We ran r2SCAN+U on Ba4SrMn2O9 [P321, no. 150] and found that its net spin moment is 0.00 Bohr magnetons per atom.
We ran HSE06 on CaAsF5 [P21/c] and found that its computed bandgap is 6.68 eV.
We ran r2SCAN+rVV10 on Tl2BiSbS4 [Imma] and found that its S-3p N(E_F) per eV per S atom is 0.005.
When NaBi [P4/mmm] is calculated with r2SCAN+rVV10, the V/N is 27.7 Å^3/atom.
When LaCdSi2 [P-3m1] is calculated with PBEsol, the formation energy from the elements is -0.40 eV atom⁻¹.
When the barium hexafluorotitanate (11-20) (R-3m)/AlGaAs2(100) (P-4m2) [zincblende (110)] heterojunction is calculated with r2SCAN+rVV10 with HSE06 band edges, the barrier height for holes going from BaTiF6 to AlGaAs2 is -5.99 eV and the barrier height for electrons going from AlGaAs2 to BaTiF6 is -1.10 eV.
We ran HSE06 on FeNbS3 [P21/m, no. 11] and found that its computed E_g (direct) is 0.49 eV.
We ran HSE06 on La5Al3Ti3O18 [P-1, no. 2] and found that its computed E_g (direct) is 4.17 eV and its decomposition energy (negative if stable) is 20 meV per atom.
We ran r²SCAN on NdCuO2 [R-3m, no. 166] (remark: without LO-TO splitting) and found that its highest phonon wavenumber at q = 0 (without LO–TO splitting) is 667 cm-1.
When Ba2Zn2O2TeSe [P3m1, no. 156] is calculated with r²SCAN, the modulus of rigidity (G) is 24.3 GPa, the modulus of elasticity in tension is 63.0 GPa, the negative ratio of transverse to axial strain is 0.29, the density is 5.47 g/cm³, the bulk modulus is 50.4 GPa and the universal anisotropy factor A_U is 0.09.
We ran HSE12s on the (11-20) face of RbNbCl6 [R-3m, no. 166] (9.6 Å film) and found that its conduction band minimum below the vacuum level is 4.96 eV.
When oxygen on the antimony site (O_{Sb}) in half-Heusler titanium cobalt antimonide is calculated with r2SCAN with HSE06 band edges, the emission linewidth at 300 K for hole capture by the -2 charge state is 0.23 eV.
When HfCd2In [P4/mmm, no. 123] is calculated with r²SCAN, the Hf-5d N(E_F) per eV per Hf atom is 0.87, the Cd-4d N(E_F) per eV per Cd atom is 0.010, the In-5s N(E_F) per eV per In atom is 0.006 and the In-5p N(E_F) per eV per In atom is 0.15.
When Si on Al's site in alpha-Al2O3 [R-3c] is calculated with HSE06 (remark: some electrons of Si_Al(-2) may be the host's own), the trap level E_t − E_v (2-/-) is 7.74 eV and the trap depth E_c − E_t (2-/-) is 0.37 eV.
We ran PBEsol on Mn3CoNi4 [P4/mmm, no. 123] and found that its V/N is 10.5 Å^3/atom.
When Sr3Rh2O7 [Ccce, no. 68] is calculated with r²SCAN, the Rh 4d orbital occupancy per atom is 7.0, the band center ε_4d − E_F of occupied Rh states is -3.56 eV, the O 2p orbital occupancy per atom is 5.1 and the band center ε_2p − E_F of occupied O states is -3.24 eV.
When Pt6CuAl [P4/mmm, no. 123] is calculated with r²SCAN, the unscreened free-carrier plasma energy ħω_p is 6.02 eV, the minimum Drude plasma frequency over polarization directions is 5.90 eV, the lowest plasmon excitation energy is 21.53 eV, the localised surface plasmon Q factor (−ε_1/ε_2) for 633 nm light is 0.32, the solar absorptance at zero transmittance is 30 % and the light transmittance τ_v of a 10 nm layer is 18 %.
When C12H14CuN4O4 [P21, no. 4] is calculated with r2SCAN+rVV10, the energy above the ground-state hull is 204 meV per atom, the E_coh is 4.85 eV atom⁻¹ and the density is 1.72 g/cm³.
We ran r2SCAN with hybrid band edges on a-B0.5Ba0.5O0.91N0.23 deposited on gallium nitride (remark: a learned potential made the glass) and found that its valence band discontinuity (barrier for holes) is 0.062 eV.
When a (001) thin film of WAl (about 11 Å thick, with Ga for the outermost Al) is calculated with MS-B86bl, the E_vac − E_F is 3.81 eV.
When Zr4NbFe5 [P4/mmm, no. 123] is calculated with r²SCAN, the second-order elastic constant C11 is 267 GPa, the second-order elastic constant C12 is 77.4 GPa, the second-order elastic constant C13 is 80.5 GPa, the second-order elastic constant C33 is 260 GPa, the second-order elastic constant C44 is 37.3 GPa and the second-order elastic constant C66 is 40.4 GPa.
In experiments on Y2Ti2O7 (Fd-3m), the thermal conductivity is 2.8 W/(m K) (single crystal, 295 K). We ran r²SCAN on yttrium dititanate [C2/m, no. 12] (at 300 K) and found that its lattice thermal conductivity κ_L is 3.6 W/m-K, its k_L (no isotope scattering) is 3.7 W/m-K, its lattice thermal conductivity of a polycrystal with 100 nm grains is 2.8 W/m-K, its lattice thermal diffusivity is 1.7 mm²/s and its constant-volume heat capacity is 2.14 MJ/(m³ K).
When CoNiPdPt [I-4m2, no. 119] is calculated with r²SCAN, the DOS at E_F with SOC is 0.82 per eV per atom.
We ran r²SCAN on GdYS3 [Pnma] and found that its effective mass of electrons along the crystallographic b axis is 0.39 m0, its conduction-band effective mass along c is 0.45 m0 and its electron effective mass along [100] is 0.48 m0.
When ordered Ba2SeBr0.5Cl1.5 [Cm, no. 8] (on the lattice of Sr4Se2BrCl3) is calculated with GW (G₀W₀@r2SCAN), the computed bandgap is 4.57 eV.
We ran HSE06 on C6H11NO4 [C2] and found that its computed E_g (direct) is 6.42 eV and its computed E_g^SOC is 6.42 eV.
When Tl4Mg3Cl10 [I4/mmm, no. 139] is calculated with r2SCAN+rVV10 shifted to the HSE06 gap, the refractive index extrapolated to infinite wavelength is 1.92, the electronic dielectric constant is 3.69, the index of refraction n for 589 nm light is 1.97, the double refraction at long wavelengths is 0.007, the birefringence at a wavelength of 589 nm is 0.007 and the Abbe's number is 29.
When Y2InGe [P21/m, no. 11] is calculated with r²SCAN, the ε_2^inter(3 eV) is 12 and the ε_2^inter(5 eV) is 9.4.
When a missing gallium atom (v_{Ga}) in Ga2TeS2 [I41md, no. 109] is calculated with r2SCAN+rVV10 with HSE06 band edges, the trap level E_t − E_v (-/+) is 0.64 eV, the trap depth E_c − E_t (-/+) is 2.37 eV, the trap level E_t − E_v (2-/-) is 1.98 eV, the trap depth E_c − E_t (2-/-) is 1.04 eV, the trap level E_t − E_v (3-/2-) is 2.16 eV and the trap depth E_c − E_t (3-/2-) is 0.86 eV.
When Sc4AuGaO [Cmcm] is calculated with r²SCAN, the plasma frequency is 1.22 eV, the Fermi velocity v_F (rms) is 1.91 ×10⁵ m/s, the electrical resistivity times electron MFP is 77.0 ×10⁻¹⁶ Ω m², the plasma frequency along the direction where it is lowest is 1.01 eV, the max. plasma freq. is 1.32 eV and the ρλ along the most favorable axis is 72.9 ×10⁻¹⁶ Ω m².
When Fe3GaAl2 [P4/mmm, no. 123] (-3.6% biaxial strain in the (001) plane) is calculated with HSE06 (remark: doubtful: the cell isn't fully relaxed), the N(E) within ~0.2 eV of E_F is 0.303 states/eV per atom, the spin polarisation in the vicinity of the Fermi level is -54.90 %, the maximum spin magnetic moment on a single atom is 2.945 μ_B, the strain energy is 185.7 meV per atom and the ⟨σ_∥⟩ (tension positive) is -3.516 GPa.
We ran HSE06 on K3Na3FeCl8 [C2/m, no. 12] and found that its computed E_g (direct) is 3.91 eV.